{"compound": "CsRbPuCl4", "space_group": "I4mm, #107", "method": "r²SCAN+rVV10", "E_f [eV per atom]": -2.26}
{"compound": "TlNbF6", "space_group": "Fm-3m, #225", "method": "r²SCAN", "bulk modulus B [GPa]": 15}
{"compound": "SrNi2Ge", "space_group": "P63/mmc", "method": "r²SCAN", "free-carrier plasma energy without interband screening [eV]": 5.34, "lowest principal unscreened plasma frequency [eV]": 1.62, "lowest bulk plasmon energy [eV]": 12.37, "−ε_1/ε_2 at 633 nm": 0.12, "solar-weighted absorptance of an optically thick sample [%]": 43, "luminous transmittance of a 10 nm thick film [%]": 39}
{"compound": "LaBr2", "space_group": "R3m, #160", "method": "vdW-DF-cx", "lowest Γ-point phonon frequency excluding acoustic modes (imaginary reported as negative) [cm⁻¹]": 95.93}
{"compound": "HfGeO4", "space_group": "I41/a, #88", "system": "aluminum dopant on a germanium site", "method": "r²SCAN with HSE06 band edges", "no. of unpaired electrons for defect charge +3": 0.00, "no. of unpaired electrons for defect charge 0": 1, "no. of unpaired electrons for defect charge -1": 0.00}
{"compound": "Ti2GeO", "space_group": "R3m", "method": "r²SCAN+rVV10", "density of electronic states g(E) within roughly 0.2 eV on either side of the Fermi level [states/eV per atom]": 0.563, "average electron speed at the Fermi level [10⁵ m/s]": 2.834}
{"compound": "Co3Pt2PdNi6", "space_group": "Pmm2, #25", "method": "r²SCAN", "magnetization M [μB per atom]": 0.97}
{"compound": "ScMg5In2", "space_group": "Amm2", "system": "(001) surface, ending in 2 Mg over In", "method": "r²SCAN", "workfunction [eV]": 3.66}
{"compound": "VCo3", "space_group": "P63/mmc, #194", "system": "(0001) biaxial strain, ε = -1.5%", "method": "HSE", "calculated E_gap [eV]": 0.00}
{"compound": "HfTiN2Br2", "space_group": "P2/m, #10", "method": "LDA", "hole eff. mass (directional harmonic avg.) [m0]": 1.274}
{"compound": "LiCaTmF6", "space_group": "P42nm", "system": "interstitial F, in the growth that favours it most", "method": "r²SCAN with HSE06 band edges", "E_form at the VBM (q = +1) [eV]": 0.29, "E_form at the VBM (q = 0) [eV]": 1.76, "E_form at the VBM (q = -1) [eV]": 2.75}
{"compound": "HgZn2Te3", "space_group": "Cc, #9", "method": "r²SCAN+rVV10", "C44 [GPa]": 17.8, "C55 [GPa]": 17.6, "C66 [GPa]": 23.3, "C15 [GPa]": 7.5, "C25 [GPa]": -7.3, "C35 [GPa]": 0.3}
{"compound": "Hf5Ge4", "space_group": "Pnma, #62", "method": "r²SCAN", "vibrational free energy F_vib at T = 50 K [meV atom⁻¹]": 28, "vibrational free energy F_vib at T = 100 K [meV atom⁻¹]": 24, "vibrational free energy F_vib at T = 200 K [meV atom⁻¹]": 3, "vibrational free energy F_vib at T = 298 K [meV atom⁻¹]": -29, "vibrational free energy F_vib at T = 600 K [meV atom⁻¹]": -169, "vibrational free energy F_vib at T = 1000 K [meV atom⁻¹]": -415}
{"compound": "Ni2InTe", "space_group": "Pbcm, #57", "method": "r²SCAN", "Fermi-level DOS including spin-orbit effects [per eV per atom]": 0.60}
{"compound": "Zr6Ni16Al7", "space_group": "Fm-3m", "method": "r²SCAN", "CIELAB lightness L*": 81, "colour parameter a*": 2, "CIELAB b* (+ yellow, − blue)": 2, "C*": 3}
{"compound": "LaTiN2", "space_group": "P4/nmm, #129", "system": "double counting: following, kelvin: 600", "method": "PBEsol+DMFT at 600 K", "spectral weight on magnetic ions normalised to the total at the poorer edge of the DMFT energy gap, assigned 0 if there is no gap or a broad band sets it [%]": 0.00}
{"compound": "orthorhombic AlInN2 (010) [wurtzite (10-10)]/perovskite YScO3 (110) interface", "method": "r²SCAN+rVV10", "work of separation (WoS) [J/m2]": 1.67, "minimum distance across the interface d_min [Å]": 2.11, "interface dipole potential [eV]": 0.499}
{"compound": "KMnBr3", "space_group": "Pnma", "method": "r²SCAN+U+rVV10", "highest phonon frequency ω_max [cm⁻¹]": 229, "highest LO phonon frequency at Γ [cm⁻¹]": 229, "DOS-weighted average phonon frequency ω_av [cm⁻¹]": 109, "Debye temperature from the mean phonon frequency [K]": 209, "largest gap in the vibrational density of states (VDOS) [cm⁻¹]": 0, "zero-point energy [meV atom⁻¹]": 20.3}
{"compound": "Ca2AgSi3", "space_group": "Fmmm, #69", "system": "electron transport", "method": "r²SCAN + spin-orbit coupling", "remark": "The undoped crystal's own electrons and holes change the coefficient by 10 μV/K or more up to 10²⁰ per cm³ at 300 K, up to 10²¹ at 600 K and up to 10²¹ at 900 K, and the second set's often at heavier doping and lower temperature too. Those values hang on the overlap, and on giving electrons and holes the same relaxation time. r2SCAN can close a real gap. HSE06 gives these bands no gap", "(PF/τ)_max (300 K) [×10¹⁰ W/(m K² s)]": 0.98, "(PF/τ)_max (600 K) [×10¹⁰ W/(m K² s)]": 4.8, "(PF/τ)_max (900 K) [×10¹⁰ W/(m K² s)]": 10}
{"compound": "CuC3N2H4Cl3", "space_group": "P-1, #2", "method": "r²SCAN+rVV10", "volume [Å³ per atom]": 12.6, "lab value": "volume 13.16 Å³/atom (293 K, diffraction)"}
{"compound": "Rh2Pt9Au", "space_group": "P4/mmm, #123", "method": "r²SCAN", "magnetization M [μB per atom]": 0.55}
{"compound": "CaLuCuSe2S", "space_group": "Cmcm, #63", "method": "r²SCAN", "average Bader volume per Ca atom [Å3]": 14.1, "average Bader volume per Lu atom [Å3]": 13.8, "average Bader volume per Cu atom [Å3]": 13.4, "average Bader volume per Se atom [Å3]": 30.8, "average Bader volume per S atom [Å3]": 25.4}
{"compound": "La4SiTeSe2", "space_group": "P2/m, #10", "method": "r²SCAN+rVV10", "N(E_F) [per eV per atom]": 0.40}
{"compound": "SrPbF6", "space_group": "R-3", "method": "DSH", "calculated E_g^dir [eV]": 7.842}